Simulation summary

r2SCAN gives Hf$_2$Cr$_3$Mn [No. 12] a 5d-projected local density of states at the Fermi level per eV per hafnium atom of 0.59, a 3d-projected local density of states at the Fermi level per eV per chromium atom of 0.57 and a 3d-projected local density of states at the Fermi level per eV per manganese atom of 0.65.

r2SCAN predicts that TiNbFeCo [No. 216] has a DOS(E$_F$) of 0.69 per eV per atom.

r2SCAN predicts that BaAgGa$_2$Ge [No. 44] has a DOS(E$_F$) of 0.28 per eV per atom.

r2SCAN predicts that LuAc$_2$SbO$_7$ [No. 74] has an average QTAIM atomic volume of Lu of 12.2 Å3, an average QTAIM atomic volume of Ac of 21.2 Å3, an average QTAIM atomic volume of Sb of 9.4 Å3 and an average QTAIM atomic volume of O of 14.8 Å3.

PET-OMat-S (machine-learned potential) predicts that Rb$_3$AgNa$_2$Li$_2$Te$_4$ [No. 42] has a mean atomic volume of 34.3 A^3/atom.

SevenNet-l3i5 (machine-learned potential) predicts that CuRh$_3$Al$_4$ [No. 47] has a softest optical mode frequency at q = 0 (negative if unstable) of 52.37 cm-1.

r2SCAN+U predicts that MnHfSb2O8 [Cmmm] has an electron effective mass along a of 0.32 mₑ, a m$_e$*[001] of 0.33 mₑ and a b-axis electron effective mass of 0.56 mₑ.

r2SCAN predicts that Li substituting for Si (Li$_{Si}$) in CsCl-type CoSi [No. 221] (1 out of 16) has an electronic DOS in a window of about ±0.4 eV centered on the Fermi energy of 0.190 states/eV per atom, a spin polarization near the Fermi level of 17.89 %, a cell spin magnetic moment of 13.38 Bohr magnetons and a largest atomic spin magnetic moment of 0.927 Bohr magnetons.

r2SCAN gives CuS2 [Pnnm] a maximum phonon frequency of 523 cm-1, an average phonon frequency of 207 cm-1, a Debye temperature Θ$_D$ based on the mean phonon frequency ⟨ω⟩ of 396 K, a largest phonon band gap of 208 cm-1, a zero-point vibrational energy of 38.4 meV per atom and a constant-volume specific heat (Cv, 298 K) of 0.530 kJ/(kg K). Experimentally, CuS2 (Pa-3) has a Debye temperature of 388 K (calorimetric, low-temperature specific heat).

r2SCAN gives KMn(SeO$_4$)$_2$ [No. 2] a formation energy per atom of -1.22 eV atom⁻¹.

LDA gives Hf3ZrCu4 [P4/mmm] (remark: doubtful) a largest atomic spin magnetic moment of 0.000 Bohr magnetons.

r2SCAN predicts that Zr$_2$ZnSb$_3$ [No. 115] has a shear modulus of elasticity of 53.6 GPa, a modulus of elasticity in tension of 135 GPa, a Poisson coefficient of 0.26, a density ρ of 7.51 g/cc, a modulus of hydrostatic compression of 93.8 GPa and a universal anisotropy of 0.42.